Crystal & Space group & System & Theory & Remark & Result & experiment \\
\hline
HfNiCuIn & F-43m & (001) biaxial strain, ε = -2% & HISS+SOC & - & volume 15.3 Å³ per atom & - \\
Sr$_{4}$MgFe$_{3}$O$_{12}$ & Im-3m & - & r2SCAN+U & - & interband contribution to ε$_{2}$ at 0.5 eV 15; interband contribution to ε$_{2}$ at 0.75 eV 5.9; interband contribution to ε$_{2}$ at 1 eV 3.3; interband contribution to ε$_{2}$ at 1.25 eV 2.9; interband contribution to ε$_{2}$ at 1.5 eV 2.7; interband contribution to ε$_{2}$ at 2 eV 3.1 & - \\
NaNi3O6 & C2/m & - & r2SCAN+U & - & magnetisation μ$_{0M}$ 0.10 T & - \\
CaMo2O5 & Pmmn & - & DFT (PBEsol) & - & calculated energy band gap 0.00 eV & - \\
ZnBi$_{2}$ & P-3m1 & - & DFT (PBEsol) & - & volume 26.6 Å³ per atom & - \\
diplatinum silicide & Fm-3m & - & DFT (r2SCAN) & - & volume 15.4 Å³ per atom & Pt2Si (I4/mmm): volume = 15.49 Å³/atom (diffraction) \\
amorphous Al0.7Si0.3O0.66N0.66 on GaN & - & - & r2SCAN with hybrid band edges & a learned potential made the glass; this method failed a lab check: barrier for electrons & conduction-edge offset (insulator minus the semiconductor) 1.974 eV & - \\
NaSrAsO$_{4}$ & P31c & - & a learned potential, harmonic, on a structure that the potential relaxed and DFT didn't & - & minimum optical mode frequency at Γ from a machine-learning force field (MLFF, imaginary modes negative) 26 cm^-1; highest zone-centre mode wavenumber from an ML force field neglecting LO/TO splitting 899 cm^-1; lowest phonon frequency at cell-doubling wavevectors from a machine-learning potential (negative if imaginary) 13 cm^-1; most negative phonon frequency (MLIP, 0 if no imaginary modes) 0 cm^-1; phonon ω$_{max}$ (MLIP) 915 cm^-1; average vibrational frequency calculated with a machine-learned force field 353 cm^-1 & - \\
PdGeS & Pca2$_{1}$ & - & DFT (r2SCAN) & - & Pd root mean square displacement (1D RMSD) at 298 K 0.065 angstrom; Ge root mean square displacement (1D RMSD) at 298 K 0.072 angstrom; S root mean square displacement (1D RMSD) at 298 K 0.071 angstrom & - \\
Co$_{3}$PdNi$_{4}$ & Pmm2 & - & DFT (r2SCAN) & - & a 2.515 angstrom; b lattice parameter 3.510 angstrom; cell length c 10.17 angstrom & - \\
TaSe3 & P21/m & at 300 K & r2SCAN+rVV10 & - & wavenumber below which vibrational modes carry 50% of the heat current 31 cm^-1; wavenumber below which vibrational modes carry 90% of the heat current 107 cm^-1 & - \\
BaIrGe$_{2}$ & Cmcm & - & DFT (r2SCAN) & - & CIELAB lightness L* 69; a* (CIELAB colour) 2; CIE b* 2; chroma C* 3 & - \\